DFT results

BaPd3Ag2 (P6/mmm) | r²SCAN | mean E<sub>vac</sub> for a set of vacancies: 1.23 eV
VNi2Al (Fm-3m), (110) surface, 4.1 Å film | PBEsol | surface energy per unit area: 2.09 J m⁻²
La<sub>2</sub>(CN<sub>2</sub>)NBr (Cmmm, No. 65) | r²SCAN | electron mass parallel to the c-axis: 0.84 mₑ | electron effective mass along [100]: 0.97 mₑ | electron effective mass m<sub>e</sub>* along the b direction: 1.1 mₑ
TaW3V4Ge4 (I4mm) | r²SCAN | ρ: 11.59 g/cm3 | mean nearest-neighbour distance: 2.550 Å | lattice parameter along the a axis: 5.057 Å | unit cell dimension c: 13.74 Å | average distance between Ta and its 5 nearest neighbours: 2.615 Å | average distance between W and its 5 nearest neighbours: 2.607 Å
NaSnF<sub>2</sub>Br (P2<sub>1</sub>/m, No. 11) | HSE06 | calculated band-gap energy: 4.12 eV
Sb<sub>4</sub>AlNAs<sub>4</sub> (I-4, No. 82), +1% axial strain along [110] at fixed cross-section | PET-OMAD-S (machine-learned potential) | lowest ω<sub>opt</sub>(Γ) (< 0 if imaginary): 45.91 cm⁻¹
intermetallic BaMgZn<sub>4</sub>Al<sub>2</sub> (R-3m, No. 166) | r²SCAN | orbital-resolved DOS at E<sub>F</sub> for Ba 5d (eV⁻¹ per Ba atom): 0.74 | orbital-resolved DOS at E<sub>F</sub> for Zn 3d (eV⁻¹ per Zn atom): 0.009 | orbital-resolved DOS at E<sub>F</sub> for Al 3p (eV⁻¹ per Al atom): 0.34
barium ruthenium hydride BaRu<sub>2</sub>H<sub>6</sub> (Fd-3m, No. 227), element: Ba | r²SCAN, harmonic | min ω<sub>opt</sub>(Γ) (r2SCAN, < 0 if imaginary): 27 cm⁻¹ | highest q = 0 phonon frequency from the analytic part of the r2SCAN dynamical matrix: 1874 cm⁻¹ | ω<sub>min</sub> at cell-doubling q-points (r2SCAN, negative if imaginary): -186 cm⁻¹ | max. imag. phonon freq. (r2SCAN, listed as negative, 0 if none): -186 cm⁻¹ | r²SCAN maximum phonon frequency ω<sub>max</sub>: 1875 cm⁻¹
zirconium cobalt germanide Zr<sub>2</sub>CoGe<sub>2</sub> (C2/m, No. 12), P = 15 GPa | r²SCAN | atomic volume: 15.4 Å³/atom
copper zinc zirconium selenide Cu<sub>2</sub>ZnZrSe<sub>4</sub> (C2, No. 5) | r²SCAN | calculated band-gap energy: 1.07 eV
Fr5IBr4 (Immm) | r²SCAN+rVV10 | formation energy: -1.88 eV per atom
Ti3SBr4Cl3 (P3) | HSE06 | maximum absolute site-projected moment within Ti spheres: 0.81 Bohr magnetons
burpalite (Na<sub>2</sub>CaZrSi<sub>2</sub>O<sub>7</sub>F<sub>2</sub>), Va<sub>O</sub>, at (0.13, 0.52, 0.23), Wyckoff 4e, for the growth condition that minimizes the defect's E<sub>f</sub> | r²SCAN with HSE06 band edges (remark: further charges may be stable) | defect formation energy at mid-gap: 0.47 eV
intermetallic BaBe<sub>13</sub> (Fm-3c, No. 226) | r²SCAN | electron occupation of the 5p subshell per barium atom: 5.9 | Ba 5p-band center vs. E<sub>F</sub> (occupied states): -12.30 eV
spinel Co<sub>3</sub>Se<sub>4</sub> (Fd-3m, No. 227) | HSE06 | high-frequency dielectric constant: 13.6 | refraction index: 3.68 | optical birefringence: 0.000 | below-bandgap Fresnel reflectance: 0.328 | electronic polarizability volume: 24.0 Å³ per formula unit
Ga<sub>4</sub>NAs<sub>2</sub>Sb (I-42m, No. 121), P = 1 GPa | PBEsol | lowest ω<sub>opt</sub>(Γ) (< 0 if imaginary): 73.74 cm⁻¹
TaW<sub>3</sub>S<sub>7</sub>Te (P3m1, No. 156) | r²SCAN+D3(BJ) | ρ: 7.843 g/cm3 | mean nearest-neighbour distance: 2.448 Å | lattice parameter along the a axis: 3.247 Å | unit cell dimension c: 25.14 Å | ⟨d⟩ from the Ta site to its 6 NNs: 2.448 Å
Zr<sub>6</sub>CN<sub>3</sub> (R3, No. 146) | r²SCAN | second-order elastic constant C<sub>15</sub>: 7.4 GPa
intermetallic HfTiPd<sub>2</sub> (P4/mmm, No. 123) | r²SCAN | net magnetization: 0.00 μB/atom
Na<sub>5</sub>SiAs<sub>3</sub> (P2<sub>1</sub>/c, No. 14) | strained cells' stresses (r²SCAN) | longitudinal modulus M passed to AMSET: 52 GPa
lithium ruthenium hydride Li<sub>4</sub>RuH<sub>6</sub> (R-3c, No. 167), 300 K | r²SCAN | median free path of the heat carriers: 12 nm | v<sub>median</sub> of heat-carrying phonons: 3.3 km/s | median relaxation time of heat-carrying phonons: 3.8 ps
Y<sub>2</sub>O<sub>3</sub>–Ta<sub>2</sub>O<sub>5</sub>–Al<sub>2</sub>O<sub>3</sub> glass (50 mol% Y<sub>2</sub>O<sub>3</sub>, 34 mol% Ta<sub>2</sub>O<sub>5</sub>, 16 mol% Al<sub>2</sub>O<sub>3</sub>) | r²SCAN (remark: a learned potential made the glass) | total dielectric constant (electronic + ionic): 17.462
intermetallic YNiIn<sub>6</sub> (P4/mmm, No. 123) | r²SCAN | average QTAIM charge of Y: 1.58 e | average QTAIM charge of Ni: -0.54 e | average QTAIM charge of In: -0.17 e
cesium lead uranium sulfide Cs<sub>4</sub>PbU<sub>3</sub>S<sub>12</sub> (Im-3m, No. 229) | r²SCAN+rVV10 | modulus of rigidity: 28.9 GPa | Young's modulus (Y): 73.2 GPa | Poisson ratio: 0.27 | ρ: 5.28 g/cm3 | incompressibility K: 52.6 GPa | universal elastic anisotropy index: 1.3
intermetallic Zr<sub>6</sub>AlSn (P-6m2, No. 187) | r²SCAN | calculated band-gap energy: 0.00 eV
3C-SiC(110) with a Rh<sub>3</sub>Se<sub>8</sub> overlayer | r²SCAN | interface energy: 1.68 J m⁻²
intermetallic Mg<sub>4</sub>Rh<sub>2</sub>CuAu (R-3m, No. 166) | r²SCAN | formation energy: -0.43 eV per atom
MnV2O7 (Cc), pH: 7 | a Pourbaix diagram (r²SCAN+U, with tabulated energies of ions and oxides) | aqueous decomposition free energy ΔG<sub>pbx</sub> at 1.23 V and pH 7: 0.09 eV per atom | atomic fraction lost to dissolution or gas evolution at pH 7 and 1.23 V (excluding O and H): 67 % | PBR based on oxygen-containing solid products (pH 7, 1.23 V): 0.2
zirconium germanide ZrGe<sub>2</sub> (P4/nmm, No. 129) | OFR2 | atomic volume: 18.8 Å³/atom; vs experiment: ZrGe2 (Cmcm): volume = 17.78 Å³/atom (diffraction)
CsMgBi (P4/nmm) | r²SCAN | atomic volume: 38.7 Å³/atom
thallium lead tantalum sulfide Tl<sub>3</sub>Pb<sub>2</sub>TaS<sub>6</sub> (C2/m, No. 12) | r²SCAN+rVV10 | distance between the nearest tantalum and sulfur atoms: 2.47 Å | distance between the nearest lead and sulfur atoms: 2.89 Å | distance between the nearest thallium and sulfur atoms: 3.05 Å
Fm-3m ScS(100) on I-42d SiO2(001), fit 2 | r²SCAN+rVV10 with HSE06 band edges (remark: this method failed a lab check: a barrier's change between two metals on one substrate) | barrier height Φ<sub>Bn</sub>: 2.64 eV | barrier height Φ<sub>Bp</sub>: 5.19 eV